r²SCAN + spin-orbit coupling run on RhGaMgO4 (P4122) finished: valence-band spin splitting = 5 meV, spin-splitting parameter α of the valence band = 0.08 eV Å, conduction-band spin splitting = 1 meV
r²SCAN+rVV10 run on Ga3FrCl8 (C2/m) finished: n(Ga 4s) per atom summed over filled states = 1.2, VBM-referenced center of mass of the occupied Ga 4s partial DOS = -4.57 eV, n(Ga 4p) per atom summed over filled states = 1.2, n(Cl 3p) per atom summed over filled states = 5.4, VBM-referenced center of mass of the occupied Cl 3p partial DOS = -1.93 eV
PBEsol run on FeW4MoTa6 (Imm2) finished: mean atomic volume = 16.1 Å^3/atom
ωB97X run on Zn6CdO7 (Imm2), neutral O monovacancy (site 4 of 4), periodic cell with 28 atoms finished: computed largest spacing between adjacent energy levels near the Fermi level = 6.484 eV, computed ε(lowest unoccupied) − ε(highest occupied) = 6.484 eV
rMS-RPBEl run on RuW2Ta (F-43m) finished: mean atomic volume = 15.7 Å^3/atom
r²SCAN+U+rVV10 run on MnPbTlCl6 (P1) finished: n(Tl 6s) per atom summed over filled states = 2.0, VBM-referenced center of mass of the occupied Tl 6s partial DOS = -2.74 eV, n(Tl 6p) per atom summed over filled states = 0.8, n(Pb 6s) per atom summed over filled states = 2.0, VBM-referenced center of mass of the occupied Pb 6s partial DOS = -6.32 eV, n(Pb 6p) per atom summed over filled states = 1.2
r²SCAN + spin-orbit coupling run on Ba2OBrF (P3m1) finished: valence-band spin splitting = 63 meV, conduction-band spin splitting = 0.00 meV
r²SCAN + spin-orbit coupling run on 1T-TiS2 (P-3m1), n-type carriers (remark: The undoped crystal's own electrons and holes change the coefficient by 10 μV/K or more up to 10¹⁹ per cm³ at 300 K, up to 10²⁰ at 600 K and up to 10²¹ at 900 K, and the second set's often at heavier doping and lower temperature too. Those values, of which some even have their sign reversed, hang on the gap, and on giving electrons and holes the same relaxation time. r2SCAN usually makes a gap too narrow. HSE06 gives these bands a gap of 0.57 eV) finished: Seebeck coefficient S at T = 600 K and doping concentration 1e+18 cm⁻³ = 64 μV/K, Seebeck coefficient S at T = 600 K and doping concentration 1e+19 cm⁻³ = 31 μV/K, Seebeck coefficient S at T = 600 K and doping concentration 1e+20 cm⁻³ = -184 μV/K, Seebeck coefficient S at T = 600 K and doping concentration 1e+21 cm⁻³ = -130 μV/K
HSE06 run on C12H28Cl2CuN4O2 (P-1) finished: computed energy gap = 3.13 eV
r²SCAN+rVV10 run on In(TeO3)F (P21/c) finished: effective mass of electrons in the layer plane = 1.7 m₀, electron density-of-states effective mass = 2.3 m₀, conduction band effective density of states Nc at room temperature = 8.5e+19 per cm³, CB1–CB2 separation = 0.26 eV, mh* = 4.7 m₀, in-plane mh* = 4.2 m₀
r2SCAN run on Pu2H3Cl (P-3m1) finished: Fermi-level density of states = 0.57 per eV per atom
r2SCAN run on W7Ti (P-4m2), Cr at the W position (site 2 of 3), on 1 of 28 sublattice sites finished: electronic DOS in a window of about ±0.4 eV centered on the Fermi energy = 0.643 states/eV per atom
BEEF-vdW run on IrCoTi2Zr2Si4 (C222) finished: formation energy = -0.67 eV/atom
r2SCAN run on AuSc2S (Cmcm) finished: mean atomic volume = 19.2 Å^3/atom
r2SCAN run on α-Zr(21-30) surface finished: vacuum work function = 3.30 eV [experiment: Zr (P63/mmc): work function = 4.05 eV (photoelectric measurement)]
r²SCAN+rVV10 with HSE06 band edges run on Ta2Sb2S7 (Imm2), Se at the S position, 4d site at (0, 0.31, 0.18), at the chemical potential limit giving the lowest defect formation energy finished: formation energy in the +2 charge state with the Fermi level at the valence band maximum = 0.43 eV, formation energy in the +1 charge state with the Fermi level at the valence band maximum = 0.24 eV, formation energy in the 0 charge state with the Fermi level at the valence band maximum = 0.15 eV